DFT results

Ag2BeSiTe4 (I-4, no. 82) / r2SCAN and r2SCAN+rVV10 / largest ωLO among the polar modes: 448 cm⁻¹
ilmenite SnTiO3 / PBEsol (remark: doubtful: two programs disagree under PBEsol) / theoretical band gap: 1.12 eV [measured: band gap = 1.82 eV (powder, diffuse reflectance)]
Y2IrSi (Amm2, no. 38), -2% uniaxial strain along [001] / PBEsol (remark: without LO-TO splitting) / highest optical phonon frequency at Γ: 332 cm⁻¹
ZrTaRu2 (Fm-3m, no. 225) / r2SCAN / density of electronic states at εF: 0.74 per eV per atom
ZrRhSi (Pnma, no. 62) / r2SCAN / ħω_max: 49 meV
SrZnOTe (Pnma) / r2SCAN / hole effective mass along b: 0.18 m_0 / effective mass of holes in the c direction: 1.6 m_0 / hole effective mass along [100]: 2.0 m_0
Y3Mg2TiS8 (R-3m, no. 166), (10-11)-oriented surface, top layer a half layer of Y, then Mg, from the bulk band edges / HSE06 / surface ionization energy: 4.97 eV
ordered Ba0.5Sr0.5As (P-62m, no. 189), hole carriers / r2SCAN + spin-orbit coupling (remark: The undoped crystal's own electrons and holes change the coefficient by 10 μV/K or more up to 10¹⁸ per cm³ at 600 K and up to 10¹⁹ at 900 K, and the second set's often at heavier doping and lower temperature too. Those values, of which some even have their sign reversed, hang on the gap, and on giving electrons and holes the same relaxation time. r2SCAN usually makes a gap too narrow. HSE06 gives these bands a gap of 0.82 eV) / maximum S²σ/τ at 300 K for abs(S) ≥ 100 μV/K: 3.5 ×10¹⁰ W/(m K² s)